Experiments find that C10H12N2NiO6S2 (P-1, 33 atoms per cell, 296 K, diffraction) has a unit cell volume of 333.6 Å³.